Computed values

crystal, symmetry, case, method, remark, result, experiment
sodium copper gallium oxide Na3Cu2GaO6, C2/m, -, DFT-r2SCAN, -, magnetic moment per atom 0.00 μB per atom, -
Rb3ScU2Se6, C2/m, -, r2SCAN+rVV10, -, average electron effective mass 0.34 m_e, -
palladium gallium germanide Pd14GaGe, Amm2, -, DFT-r2SCAN, -, closest Pd–Ge contact distance 2.53 Å; closest Pd–Ga contact distance 2.55 Å; Pd–Pd nearest-neighbor distance 2.68 Å, -
ordered BiSe0.5S1.5, Cmc21, -, DFT-HSE06, -, computed direct band gap 1.62 eV, -
AlPO4, P6222, -, r2SCAN shifted to the HSE06 gap, -, refractive index extrapolated to infinite wavelength 1.47; electronic contribution to the dielectric constant 2.17; refractive index at a wavelength of 589 nm 1.48; birefringence in the long-wavelength limit 0.000; birefringence at a wavelength of 589 nm 0.000; Abbe no. 90, "AlPO4 (P3221): electronic permittivity 2.35 (along c, optical value quoted from Weber's handbook); AlPO4 (berlinite, P3121): refractive index 1.524 (mean of ordinary and extraordinary indices, wavelength not clearly stated)"
cesium hafnium oxide Cs2HfO3, Cmcm, -, DD-r2SCANH with spin-orbit coupling, -, difference between the lowest direct and fundamental band gaps (E_dir − E_g) in DD-r2SCANH 0.01 eV, -
sodium tin chloride Na3Sn4Cl12, Im-3, -, r2SCAN+rVV10, -, plasma energy ħω_p 1.77 eV; r.m.s. Fermi speed 4.69 ×10⁵ m/s; ρ_0 × λ 77.9 ×10⁻¹⁶ Ω m², -
Hf4Al2CN, P-3m1, -, HISS+SOC, -, density of electronic states g(E) within roughly 0.2 eV on either side of the Fermi level 0.268 states/eV per atom, -
intermetallic Ta3V(110) surface, Fm-3m, film thickness 6.8 Å, DFT-PBEsol, -, WF 4.87 eV, -
intermetallic Ti2Ni2Sn, P42/mnm, -, DFT-r2SCAN, -, electric field gradient V_zz at Ni 2.53 ×10²¹ V/m²; η_Q(Ni) 0.91; Ni quadrupolar coupling magnitude 9.91 MHz; highest-frequency Ni NQR line 5.59 MHz; electric field gradient V_zz at Sn 14.4 ×10²¹ V/m²; η_Q(Sn) 0.00, -
intermetallic Fe3Co4Ir, P4/mmm, -, DFT-r2SCAN, -, electric field gradient V_zz at Co -0.60 ×10²¹ V/m²; Co quadrupolar coupling magnitude 6.14 MHz; highest-frequency Co NQR line 1.31 MHz, -
intermetallic ScFe2Pd8, C2/m, -, r2SCAN + spin-orbit coupling, -, orbital contribution to the Fe magnetic moment with spins oriented along [0.21 0 1] 0.050 Bohr magnetons, -
"KBr(110) [Fm-3m] with a LiF(100) [Fm-3m] overlayer, lattice match 2", -, -, r2SCAN+rVV10, -, separation work 0.239 J m-2; shortest interatomic distance across the interface 2.78 Å; interface dipole (ID) -0.0638 eV, -
"InxGa1−xN (x = 0.1875)/GaN heterojunction, coherently strained to (0001)-oriented GaN", -, -, HSE06 + spin-orbit coupling, -, CBO (GaN relative to In0.1875Ga0.8125N) 0.532 eV; computed E_g(GaN) 3.22 eV, -
niobium sulfide Nb2S5, C2/m, -, MACE-MPA-0 (machine-learned potential), doubtful: it relaxed to a cell whose proportions differ from the given one's by over 8%, V/N 30.5 A^3/atom, -
Y7O6F9, P2/c, -, DFT-HSE06, -, computed E_gap 6.48 eV, -
AgAs2O6, C2/m, -, DFT-r2SCAN, elastically unstable, elastic stiffness C46 24.7 GPa, -
HfGe, Cmcm, -, DFT-r2SCAN, -, Ge–Ge nearest-neighbor distance 2.63 Å; closest Hf–Ge contact distance 2.69 Å, -
"NaHoS2(10-14) [R-3m] with an Au(110) [Fm-3m] overlayer, lattice match 3", -, -, r2SCAN+rVV10, this method failed a lab check: work of separation, separation work 1.15 J m-2, -
Sr4O(SeO3)Se2, Pm, "F_O defect, 1b site (0.67, 0.5, 0.33), under growth conditions most favorable to the defect", r2SCAN with HSE06 band edges, further charges may be stable, E_form at the VBM (q = +1) -0.96 eV, -
intermetallic Ca2Mg3Ag2, C2/m, -, DFT-r2SCAN, -, elastic stiffness C44 37.0 GPa; elastic stiffness C55 17.5 GPa; elastic stiffness C66 24.5 GPa; elastic stiffness C15 -0.2 GPa; elastic stiffness C25 1.9 GPa; elastic stiffness C35 6.2 GPa, -
Hf8C3N4, C2/m, -, DFT-r2SCAN, "metallic, and in good metals electrons carry most of the heat", bulk-to-shear modulus ratio 1.41; longitudinal sound velocity 6.01 km s⁻¹; transverse acoustic velocity 3.63 km s⁻¹; average speed of sound 4.01 km s⁻¹; θ_Debye 511 K; glass limit of κ_lat 1.4 W/m-K, -
Gd2YMg3AuGa2, Amm2, -, DFT-r2SCAN, -, electric field gradient V_zz at Ga -4.35 ×10²¹ V/m²; η_Q(Ga) 0.20; Ga quadrupolar coupling magnitude 18.0 MHz; highest-frequency Ga NQR line 9.05 MHz, -
beta-CaB4O7, -, p-type carriers, r2SCAN + spin-orbit coupling, -, Seebeck coefficient S at T = 300 K and doping concentration 1e+18 cm⁻³ 734 uV/K; Seebeck coefficient S at T = 300 K and doping concentration 1e+19 cm⁻³ 536 uV/K; Seebeck coefficient S at T = 300 K and doping concentration 1e+20 cm⁻³ 338 uV/K; Seebeck coefficient S at T = 300 K and doping concentration 1e+21 cm⁻³ 148 uV/K, -